Computed values

crystal & symmetry & case & functional & remark & result & observed \\
\hline
ordered MnClBr$_{0.5}$I$_{0.5}$ & R3m & [0001] axis strained uniaxially by -0.5% & HSE06 & - & calculated band gap 2.91 eV & - \\
Yb$_2$TbPrS$_6$ & P2$_1$/m & T = 300 K & r2SCAN+rVV10 & - & lattice thermal conductivity within one 100 nm grain (a) 1.9 W/(m K); lattice thermal conductivity within one 100 nm grain (b) 4.0 W/(m K); lattice thermal conductivity within one 100 nm grain (c) 2.3 W/(m K) & - \\
InLiK$_2$As$_2$ & Cmce & Mg-for-Li substitution, growth conditions most conducive to defect formation & r2SCAN+rVV10 with HSE06 band edges & - & formation energy with Fermi level at valence band top (charge +1) -0.62 eV; formation energy with Fermi level at valence band top (charge 0) 0.78 eV & - \\
ordered Ni$_3$Si$_{0.5}$Ge$_{0.5}$ & R$\bar{3}$m & [0001] axis strained uniaxially by +1.5% & MACE-MPA-0 (machine-learned potential) & - & volume 11.2 Å³/atom & - \\
SrPtSnSi2 & I4mm & - & r2SCAN & - & mean interband ε2 from 800 to 2500 nm 29 & - \\
Mn$_2$CaP$_2$ & I4/mmm & - & r2SCAN & - & density of states within about 0.2 eV of the Fermi level 0.504 states/eV per atom; spin polarisation near the Fermi level -42.75 %; largest spin moment on one atom 1.534 μB & Mn2CaP2 (P-3m1): ordered moment = 4.2 μB (single crystal, for Mn, 6 K, single-crystal neutron diffraction) \\
cubic scandium oxide & Ia$\bar{3}$ & H–N complex ($\mathrm{H_{i}}$–$\mathrm{N_{O}}$) & HSE06 & - & transition level above valence band (+3/0) 1.36 eV; transition level below conduction band (+3/0) 4.34 eV; transition level above valence band (0/-2) 4.67 eV; transition level below conduction band (0/-2) 1.03 eV & - \\
ZrScCuS$_4$ & Imma & - & r2SCAN & - & field gradient Vzz (Cu) -0.91 ×10²¹ V/m²; field gradient's asymmetry (Cu) 0.89; quadrupole coupling size (Cu) 4.85 MHz; highest NQR line (Cu) 2.73 MHz; field gradient Vzz (Sc) 0.88 ×10²¹ V/m²; field gradient's asymmetry (Sc) 0.26 & - \\
In2Ta4O11 & R-3c & - & r2SCAN & - & calculated least direct gap 1.48 eV & - \\
silica & Pm$\bar{3}$m & - & r2SCAN & has imaginary modes; without LO-TO splitting & top optical phonon 1260 cm-1 & SiO2 (P42/mnm): highest zone-centre phonon = 966.2 cm⁻¹ (Raman) \\
Al$_2$Cs$_2$As$_2$S & C2/m & - & PET-OMAD-S (machine-learned potential) & - & shear modulus (Hill average) 18.16 GPa; Young's modulus (Hill average) 44.23 GPa; Poisson's ratio (Hill average) 0.217; longitudinal speed of sound in a polycrystal 3.482 km/s; transverse speed of sound in a polycrystal 2.092 km/s; elastic Debye temperature 225.1 K & - \\
Mg2NiO3 & P-3m1 & (11-20) surface, 8.9 Å film & PBEsol & - & surface energy 2.12 J/m2 & - \\